DFT results

Task: estimate the DFT (r2SCAN) result for Li2PdTl in No. 216.
Answer: highest Γ-point phonon frequency without LO–TO splitting 353 cm⁻¹, minimum optical vibrational frequency 121 cm⁻¹ and phonon ω_rms 222 cm⁻¹

Q: What does DFT (PBEsol) give for rhombohedral Sb (+1% isotropic strain within the (0001) plane) (remark: doubtful: the k-mesh, or the interpolation on it, may be too coarse)?
A: The mean density of states in a window of roughly ±0.2 eV centred on E_F is 0.065 states/eV per atom.

Experiment gives unstrained BaO2 (I4/mmm) a highest zone-centre phonon of 843 cm⁻¹ (powder, Raman).
Task: estimate the DFT (PBEsol) result for tetragonal BaO2 (-2.4% isotropic strain within the (001) plane) (remark: without LO-TO splitting).
Answer: top zone-centre optical mode 914 cm⁻¹

Q: What does BEEF-vdW give for Eu2IBrF2 in No. 99?
A: The crystal density is 5.60 g/cm³.